* rhombohedral Sc4Co2PdZn (No. 166): r2SCAN meta-GGA bulk modulus B 98 GPa
* triclinic CuZnW2O8 (No. 1): r2SCAN meta-GGA frequency of the highest phonon mode 926 cm^-1, maximum longitudinal phonon frequency at the Gamma point 926 cm^-1, mean vibrational frequency 380 cm^-1, first-moment Debye temperature 729 K, ZPVE 70.6 meV per atom
* monoclinic KNi(N2HS2)(CN)2 (No. 14): r2SCAN+rVV10 mean atomic volume 16.9 Å^3/atom [expt.: volume 18.15 Å³/atom (diffraction)]
* triclinic MgW4O12 (No. 1): r2SCAN+U W 5d partial density of states at the Fermi level per eV per W atom 0.31, O 2p partial density of states at the Fermi level per eV per O atom 0.025
* monoclinic KCuTiS3 (No. 11): r2SCAN meta-GGA conduction-band effective mass 1.30 m_e
* monoclinic Y6ScZn2 (No. 12): r2SCAN meta-GGA interstitial electron count per f.u. 0.35
* Bi2InTe4 (R-3m): r2SCAN+rVV10 Bi 6s partial density of states at the Fermi level per eV per Bi atom 0.038, Bi 6p partial density of states at the Fermi level per eV per Bi atom 0.22, In 5s partial density of states at the Fermi level per eV per In atom 0.84, In 5p partial density of states at the Fermi level per eV per In atom 0.027, Te 5s partial density of states at the Fermi level per eV per Te atom 0.012, Te 5p partial density of states at the Fermi level per eV per Te atom 0.43
* orthorhombic FeB (No. 63), at 600 K: r2SCAN meta-GGA median free path of the heat carriers 49 nm, median group velocity vg of the heat carriers 4.3 km s⁻¹, median lifetime of heat-carrying phonons 11 ps
* monoclinic Cs2RbVO4 (No. 11): r2SCAN shifted to the HSE06 gap refractive index extrapolated to infinite wavelength 1.74, high-frequency dielectric constant 3.03, refractive index at 589 nm 1.77, zero-frequency electronic birefringence Δn(0) 0.021, birefringence (λ = 589 nm) 0.023, Abbe number (νd) 35
* Cd5Ag (P4/mmm): DFT (PBEsol) mean atomic volume 19.9 Å^3/atom
* NiP2 (P21/c): r2SCAN meta-GGA (remark: without LO-TO splitting) highest optical phonon frequency at Γ 502 cm^-1
* tetragonal NiAuZn (No. 107): r2SCAN meta-GGA EFG Vzz (Ni) 0.28 ×10²¹ V/m², Ni-site field-gradient asymmetry parameter 0.00, size of the Ni NMR quadrupolar coupling CQ 1.11 MHz, Ni NQR frequency ν_NQR (highest line) 0.555 MHz, EFG Vzz (Zn) 0.23 ×10²¹ V/m², Zn-site field-gradient asymmetry parameter 0.00
* InWO3 (I4mm): r2SCAN meta-GGA total magnetic moment per atom 0.00 Bohr magnetons per atom
* monoclinic Mg3Cd3SeSTe4 (No. 8), 1 + 1 superlattice: r2SCAN meta-GGA mean atomic volume 31.2 Å^3/atom
* monoclinic Ce5Ta2O12 (No. 12): r2SCAN+U hole effective mass perpendicular to the ab plane 46 m_e
* tetragonal MnNi4 (No. 87): r2SCAN meta-GGA highest magnetic moment on any atom 3.56 Bohr magnetons, saturation magnetization 1.36 T, magnitude of the spin polarization at the Fermi level 57 %, FM stabilisation energy against the most favourable competing order 57 meV per magnetic atom [expt.: Ni0.8Mn0.2 (alloy): ordered moment 0.98 μB (for Mn, 96 K, in 20 kOe field, neutron diffuse scattering), saturation moment per atom 0.43 μB (96 K, at elevated temperature, not extrapolated to 0 K, magnetization)]
* Pd8Au (I4/mmm): r2SCAN meta-GGA intraband plasma frequency 5.90 eV, Fermi velocity vF (rms) 3.55 ×10⁵ m/s, ρ0λ product 6.92 ×10⁻¹⁶ Ω m², smallest principal plasma frequency 5.90 eV, plasma frequency along the direction where it is highest 5.91 eV, product of resistivity and electron mean free path along the most favourable axis 6.80 ×10⁻¹⁶ Ω m²
* B (01-12) (R-3m) on a HfO2 (001) (Pbca) substrate: r2SCAN+rVV10 work per unit area to separate the interface into two free surfaces 2.58 J m⁻², minimum interfacial distance 1.41 Å, interface dipole potential -0.0577 eV
* V1.5Nb0.5O5 (C2/c), random alloy: r2SCAN meta-GGA heat of mixing 8.9 meV per atom, alloy interaction parameter 0.166 eV per shared site, D_calc 4.48 g/cm^3, relative volume of mixing ΔV_mix/V_Vegard 0.8 %
* Sm3BeCrS7 (P63): r2SCAN meta-GGA Sm-projected mean phonon frequency 105 cm^-1, Be-projected mean phonon frequency 470 cm^-1, Cr-projected mean phonon frequency 229 cm^-1, S-projected mean phonon frequency 244 cm^-1
* cubic Al8SbAs7 (No. 216): r2SCAN meta-GGA Al-projected mean phonon frequency 298 cm^-1, Sb-projected mean phonon frequency 134 cm^-1, As-projected mean phonon frequency 173 cm^-1
* spinel ZnGa2O4 (No. 227), -0.8% uniaxial strain along [001]: r2SCAN meta-GGA E(ε) − E(0) 0.341 meV per atom, axial stress under uniaxial loading (tensile positive) -1.237 GPa
* orthorhombic NiAl2Cu3 (No. 47): DFT-LDA heat of formation -0.34 eV/atom
* trigonal AgMgRhF6 (No. 163), at 600 K: r2SCAN meta-GGA 100 × F_cubic/F_harmonic at classical thermal displacements 28, four-phonon percentage of the total scattering rate of heat-carrying phonons 23, Wigner coherence term as a percentage of total κL 32